First-principles data

Crystal; Space group; Case; expt.; Method; Result
Ca2MgSi2O7; P-421m; -; a = 7.843, c = 5.01 Å (melilite, 298 K, X-ray diffraction); SCAN; "a-axis lattice constant 7.799 angstrom; c 4.971 angstrom"
(010) MnP-type PW surface; Pnma, No. 62; 8.1 Å film; -; DFT-PBEsol; density of states within about 0.2 eV of the Fermi energy 0.619 states/eV per atom
AgGa2Nb; P4/mmm, No. 123; -; -; DFT-r2SCAN; "density of states within about 0.2 eV of the Fermi energy 0.260 states/eV per atom; ħω_p (directional average) 4.965 eV; unscreened plasma energy in the basal plane 4.827 eV; ω_p ∥ c 5.232 eV; ⟨ρλ⟩ (orientational average) 17.47 10⁻¹⁶ Ω m²; in-plane ρλ product 18.54 10⁻¹⁶ Ω m²"
Ir3Sn7; Im-3m, No. 229; -; -; DFT-r2SCAN; "rms vibrational amplitude of iridium along a single axis at T = 0 K 0.029 angstrom; rms vibrational amplitude of tin along a single axis at T = 0 K 0.035 angstrom"
CaMg6MnO8; P4/mmm; -; -; r2SCAN+U; "m*_DOS (electrons) 0.35 m_e; effective density of states at the conduction band edge at 300 K 5.3e+18 per cm³; CB1–CB2 separation within the CBM spin channel 1.79 eV; effective hole mass 2.1 m_e; valence band DOS mass 4.6 m_e; effective density of states in the valence band at 300 K 2.5e+20 per cm³"
PdPt2Zn; P21/m, No. 11; -; -; DFT-r2SCAN; density of states at the Fermi energy 0.74 per eV per atom
NOSb; P32, No. 145; -; -; DFT-PBEsol; lowest zone-center optical phonon frequency (negative if imaginary) 105.2 1/cm
AlBa2Ga3Zn4; P-4m2, No. 115; -; -; DFT-r2SCAN; "V_zz at the Ba nucleus 3.58 ×10²¹ V/m²; electric field gradient asymmetry η at the barium nucleus 0.30; magnitude of e²qQ/h at the Ba site 20.4 MHz; highest NQR transition frequency for Ba 10.4 MHz; V_zz at the Al nucleus -2.09 ×10²¹ V/m²; electric field gradient asymmetry η at the aluminum nucleus 0.00"
AgCl6CoK; C2, No. 5; -; -; r2SCAN+U+rVV10; "b-axis hole effective mass 4.5 m_e; hole effective mass along the a axis 4.7 m_e"
Cr2Na2S6Sn; C2/m, No. 12; -; -; DFT-r2SCAN; energy separation to the next valence band of the same spin 0.00 eV
BiSr2Te; Cmcm, No. 63; -; -; r2SCAN+rVV10; "mean atoms-in-molecules (AIM) charge on Sr 1.41 e; mean atoms-in-molecules (AIM) charge on Bi -1.32 e; mean atoms-in-molecules (AIM) charge on Te -1.50 e"
CaF2 (110) grown on KAuO2 (011); -; -; -; r2SCAN+rVV10 with HSE06 band edges; "valence band discontinuity ΔE_v (positive if higher in CaF2) -3.70 eV; conduction band discontinuity ΔE_c (positive if higher in CaF2) 2.89 eV"
ZnO2; Pa-3; -; ZnO2 (Pa-3): band gap = 4.5 eV (nanostructure, optical measurement); GW (G0W0 from r2SCAN); "computed lowest direct bandgap 5.28 eV; Z_VBM 0.78; CBM quasiparticle weight Z 0.81; computed SOC-corrected band gap 5.11 eV; computed E_g^dir (with SOC) 5.28 eV"
C10H8N2Se; P-1, No. 2; -; -; r2SCAN+rVV10 shifted to the HSE06 gap; "principal refractive index at 589 nm approximately along b* 1.71; index of refraction at 5° to the a-axis for a wavelength of 589 nm 1.99; index of refraction at 589 nm for light polarized 16° from the c-axis 2.15"
ClINb2Se2; Imm2, No. 44; -; -; r2SCAN+rVV10; formation energy from the elements -1.1 eV per atom
BaPd5; P6/mmm, No. 191; -; -; DFT-r2SCAN; "unscreened Drude ħω_p 4.19 eV; lowest unscreened intraband plasma energy over electric-field directions 3.78 eV; lowest plasmon energy ħω_pl 7.39 eV; −Re(ε)/Im(ε) at a wavelength of 633 nm 0.42; solar absorptance of an opaque sample 40 %; fraction of daylight transmitted by a 10-nm-thick film 29 %"
C4CoCsO4; I-4, No. 82; -; -; DFT-HSE06; "computed lowest direct bandgap 5.26 eV; computed SOC-corrected band gap 5.05 eV"
F6IrO2P; Cmmm, No. 65; -; -; rev-vdW-DF2; magnetic moment per atom 0.2 μB/atom
CsAuNpTe3; Cmcm; -; -; DFT-HSE06; computed VBM–CBM gap 1.1 eV
P2PtSi3; P1, No. 1; -; -; DFT-r2SCAN; V/N 17 A^3/atom
P63/mmc WS2(0001) on I4/mmm Sr3Ti2O7(001); -; -; -; r2SCAN+rVV10; "work of separation per unit area 0.418 J m⁻²; smallest cross-interface atomic separation 3.13 angstrom; interface dipole potential step ΔV 0.511 eV"
BaFe4Mn2O11; Cc, No. 9; -; -; r2SCAN+U; "pressure derivative of the band gap -5.6 meV/GPa; computed band gap volume deformation potential 0.89 eV; computed derivative of the smallest direct gap with respect to ln V -0.55 eV; logarithmic volume derivative of the magnetic moment 0.19; incompressibility K 159 GPa"
CuGdSb2; P4/nmm, No. 129; -; -; DFT-r2SCAN; modulus of the Gd atomic spin moment with SO coupling 7.06 Bohr magnetons
(10-14) CsEuS2 surface; R-3m, No. 166; S-terminated, with CsEu beneath; -; r2SCAN+rVV10; γ_surf 0.4 J m⁻²
F6GeIn; R-3, No. 148; -; -; r2SCAN+rVV10; magnetic moment per atom 0.0 μB/atom
Ge2SbTe4; C2/m, No. 12; -; -; r2SCAN+rVV10; "elastic constant C11 56.6 GPa; elastic constant C12 29.8 GPa; elastic constant C13 31.9 GPa; elastic constant C22 66.7 GPa; elastic constant C23 28.9 GPa; elastic constant C33 59.8 GPa"
Zr2Pd2Cu2InGa; P-4m2; -; -; DFT-r2SCAN; "orbital-resolved DOS at E_F for Zr 4d (eV⁻¹ per Zr atom) 0.74; orbital-resolved DOS at E_F for Pd 4d (eV⁻¹ per Pd atom) 0.16; orbital-resolved DOS at E_F for Cu 3d (eV⁻¹ per Cu atom) 0.14; orbital-resolved DOS at E_F for In 5s (eV⁻¹ per In atom) 0.013; orbital-resolved DOS at E_F for In 5p (eV⁻¹ per In atom) 0.22; orbital-resolved DOS at E_F for Ga 4s (eV⁻¹ per Ga atom) 0.014"
Co3SiTa2; P63/mmc, No. 194; -; -; DFT-r2SCAN; "Im ε_inter at ħω = 0.5 eV 100; Im ε_inter at ħω = 0.75 eV 68; Im ε_inter at ħω = 1 eV 53; Im ε_inter at ħω = 1.25 eV 44; Im ε_inter at ħω = 1.5 eV 30; Im ε_inter at ħω = 2 eV 22"
Fm-3m CaF2(111) on R-3m Sb2Te3(0001); -; -; -; r2SCAN+rVV10 with HSE06 band edges; "valence band discontinuity ΔE_v (positive if higher in CaF2) -5.27 eV; conduction band discontinuity ΔE_c (positive if higher in CaF2) 4.01 eV"
Co2HfO6Zn; P21, No. 4; -; -; r2SCAN+U; magnetic moment per atom 0.0 μB/atom
cubic Rb2TiF6; Fm-3m; -; -; DFT-r2SCAN; compression modulus 19 GPa
GaMn6Sn4Zn; P6/mmm, No. 191; -; -; DFT-PBEsol; magnetic moment per atom 1.2 μB/atom